Simulation summary

## YAl3O6 (space group C2/c)
an estimate of Ce³⁺'s light (r2SCAN+U ΔSCF and a learned potential's force constants, scaled to measurement) results
estimated Ce³⁺ 5d→4f emission energy: 3.07 eV

## KGdO₂ (space group R-3m)
an estimate of Ce³⁺'s light (r2SCAN+U ΔSCF and a learned potential's force constants, scaled to measurement) results
estimated Ce³⁺ 5d→4f emission energy: 2.03 eV

## La3Al5O12 (space group Ia-3d)
an estimate of Ce³⁺'s light (r2SCAN+U ΔSCF and a learned potential's force constants, scaled to measurement) results
estimated Ce³⁺ 5d→4f emission energy: 2.00 eV

## strontium calcium orthosilicate (SrCaSiO₄) (space group Pnma), site: Sr
an estimate of Ce³⁺'s light (PBEsol ΔSCF and a learned potential's force constants, scaled to measurement) results
estimated Ce³⁺ 5d→4f emission energy: 3.11 eV

## Li₁₁Sr₄Ca₄CuP₄N₁₆ (space group P1)
an estimate of Ce³⁺'s light (r2SCAN+U ΔSCF and a learned potential's force constants, scaled to measurement) results
estimated Ce³⁺ 5d→4f emission energy: 1.20 eV

## Y3Si6N11 (space group P4bm)
an estimate of Ce³⁺'s light (r2SCAN+U ΔSCF and a learned potential's force constants, scaled to measurement) results
estimated Ce³⁺ 5d→4f emission energy: 2.09 eV

## LiSrCaMg2AlN4 (space group P2/m)
an estimate of Ce³⁺'s light (r2SCAN+U ΔSCF and a learned potential's force constants, scaled to measurement) results
estimated Ce³⁺ 5d→4f emission energy: 1.41 eV

## CaLuScO₄ (space group Pnma)
an estimate of Ce³⁺'s light (PBEsol ΔSCF and a learned potential's force constants, scaled to measurement) results
estimated Ce³⁺ 5d→4f emission energy: 2.30 eV